Simulation summary

According to DFT-r2SCAN, Na3Tl2AcO6 (C2/m) has an effective mass of electrons at an angle of 22° to [10−1] of 0.36 mₑ and an electron effective mass perpendicular to that direction of 0.29 mₑ.
According to DFT-HSE06, Ba2Cu2HfSe5 (C2/m) has a calculated energy gap of 0.83 eV.
According to r2SCAN with spin–orbit coupling, NdSF (P4/nmm) has a thermopower S (undoped, a direction, 900 K) of -435 uV/K and a Seebeck coefficient S_c of the undoped material at 900 K of -567 uV/K.
At the r2SCAN+D3(BJ) level, CuScAl4O8 (R3m) shows a wavenumber of the lowest-lying optical phonon at the Brillouin zone centre (negative if imaginary) of 89.06 cm⁻¹, a one-third of the trace of the high-frequency dielectric tensor of 3.774 and an orientationally averaged refractive index in the long-wavelength limit of 1.943.
At the r2SCAN+rVV10 level, SrAgSb2 (Pnma) shows a DOS at E_F with SOC of 0.52 per eV per atom.
At the G0W0 with the Bethe-Salpeter equation (from r2SCAN) level, ilmenite-type TiSnO3 (R-3) (remark: estimated for the indirect exciton, with the direct one at 3.03 eV) shows a calculated G0W0+BSE optical gap of 2.58 eV. In the lab, it shows a band gap of 1.82 eV (powder, diffuse reflectance).
According to r2SCAN with HSE06 band edges, O-site S in Bi2O3 (P21/c) (crystallographic site 4e at (0.07, 0.13, 0.82), synthesis conditions most favoring the defect) (remark: further charges may be stable) has a midgap formation energy of 1.31 eV.
At the r2SCAN+U level, Mg3VO4 (Pm-3m) shows an EFG tensor eigenvalue V_zz for Mg of -0.066 ×10²¹ V/m², an asymmetry parameter of the electric field gradient at Mg of 0.00, an absolute value of the nuclear quadrupole coupling constant of magnesium of 0.317 MHz, a highest Mg NQR frequency of 0.095 MHz and an EFG tensor eigenvalue V_zz for V of 0.00 ×10²¹ V/m².
According to DFT-r2SCAN, HgCd2O3 (C2/m) (temperature: 300) has a c-axis lattice thermal conductivity at room temperature from the Boltzmann transport equation with r2SCAN of 6.62 W m-1 K-1.
According to r2SCAN+rVV10, TiIr3(110) (Pm-3m) on SnO2(110) (P42/mnm) has a shortest interatomic distance across the interface of 1.89 Å and an interfacial dipole of -1.76 eV.
At the r2SCAN-L level, FeAl2Si (P63/mmc) shows a mean atomic volume of 13.1 Å³/atom.
At the r2SCAN+rVV10 with HSE06 band edges level, Zn-site Li in MgZnSe2 (Pmn21) (remark: further charges may be stable) shows an emission FWHM at room temperature for electron capture in charge state 0 of 0.38 eV.
According to DFT-r2SCAN, amorphous 52.7Ta2O5·47.3TeO2 (remark: a learned potential made the glass) has a static relative permittivity ε_r of 19.864.
At the r2SCAN+rVV10 level, Al(110) (Fm-3m) on LaCuO3(10-14) (R-3c) shows an interface separation energy of 4.77 J/m2, a shortest interatomic distance across the interface of 1.75 Å and a work function difference (Al minus LaCuO3) of -2.00 eV.
According to DFT-r2SCAN, CaPtAl3 (Pnma) has a reflectance dip wavelength of 440 nm and a dip reflectance of 47 %.
According to r2SCAN+rVV10, La(110) (Fm-3m) on NdRhO3(100) (Pnma) (remark: this method failed a lab check: work of separation) has an interface separation energy of 4.74 J/m2.
At the DFT-r2SCAN level, La2Ni2Al (C2/c) shows a mean La Bader volume of 23.0 Å³, a mean Ni Bader volume of 20.2 Å³ and a mean Al Bader volume of 17.8 Å³.
According to BLYP+D3, K3SbO4 (P-43n) (-1.5% biaxial strain in the (001) plane) has an electron band mass of 0.49 mₑ.
According to DFT-r2SCAN, TaNb4Rh5 (P4/mmm) has a N(E_F) of 0.78 per eV per atom.
At the DFT-HSE06 level, ZnPt5 (C2/m) shows a calculated energy gap of 0.00 eV.
At the DFT-r2SCAN level, Cs3BiF8 (P63mc) shows an E above hull of 0.0 meV/atom, a cohesion energy of 3.58 eV/atom, a density ρ of 5.06 g cm⁻³ and a SOC-corrected formation energy of -2.585 eV/atom.
At the DFT-r2SCAN level, the Lu4Ti3O12 (100) surface (P1) shows a surface energy σ of 1.19 J/m2.
At the r2SCAN+rVV10 level, C13H11FeNO (P-1) shows an EFG tensor eigenvalue V_zz for N of -7.80 ×10²¹ V/m², an asymmetry parameter of the electric field gradient at N of 0.28, an absolute value of the nuclear quadrupole coupling constant of nitrogen of 3.86 MHz, a highest N NQR frequency of 3.16 MHz, an EFG tensor eigenvalue V_zz for Fe of 10.4 ×10²¹ V/m² and an asymmetry parameter of the electric field gradient at Fe of 0.25.
At the r2SCAN+rVV10 level, MnPd2Te3 (P21/m) shows a Fermi-level DOS projected onto Mn 3d orbitals (per eV per Mn atom) of 0.31, a Fermi-level DOS projected onto Pd 4d orbitals (per eV per Pd atom) of 0.42, a Fermi-level DOS projected onto Te 5s orbitals (per eV per Te atom) of 0.012 and a Fermi-level DOS projected onto Te 5p orbitals (per eV per Te atom) of 0.67.
According to DFT-r2SCAN, Nd(HCO2)3 (R3m) has a root-mean-square displacement of Nd along one axis at 298 K of 0.075 Å, a root-mean-square displacement of H along one axis at 298 K of 0.209 Å, a root-mean-square displacement of C along one axis at 298 K of 0.108 Å and a root-mean-square displacement of O along one axis at 298 K of 0.116 Å.
At the r2SCAN+rVV10 level, C13H21NO3 (P21) shows a b-axis hole mass m_h,b of 4.1 mₑ and a hole effective mass at 10° from [101] of 15 mₑ.
According to SevenNet-l3i5 (machine-learned potential), L12 TiIr3 (Pm-3m) has a ΔE_f of -0.72 eV/atom.
At the DFT-r2SCAN level, BaCaPd2Al4 (Amm2) shows an elastic stiffness constant C11 of 114 GPa, an elastic stiffness constant C12 of 50.5 GPa, an elastic stiffness constant C13 of 32.4 GPa, an elastic stiffness constant C22 of 132 GPa, an elastic stiffness constant C23 of 26.9 GPa and an elastic stiffness constant C33 of 62.7 GPa.
At the DFT-r2SCAN level, AcAg2Ge2 (I4/mmm) shows an abs. cross section per particle volume (small sphere in water, 400–700 nm) of 15 μm²/μm³ and an abs. cross section per particle volume (small sphere in water, 700–1350 nm) of 7.9 μm²/μm³.
According to r2SCAN+U+rVV10, Cs2WSCl5 (I4mm) has an average spin moment m_s per W site including the moments it induces of 1 μ_B.
According to DFT-PBEsol, Mn3Cr5Fe3Si5 (R3m) (+3% equibiaxial strain in (0001), other strain components zero) (remark: doubtful: the cells may be in different spin or electronic states, so their differences needn't come from the stated change) has an average DOS within approximately ±0.4 eV of the Fermi level of 0.845 states/eV per atom.
At the DFT-r2SCAN level, Ba4Cu3ScO9 (Pm-3n) shows a distance between the nearest copper and oxygen atoms of 1.85 Å, a distance between the nearest scandium and oxygen atoms of 2.12 Å and a distance between the nearest barium and oxygen atoms of 2.81 Å.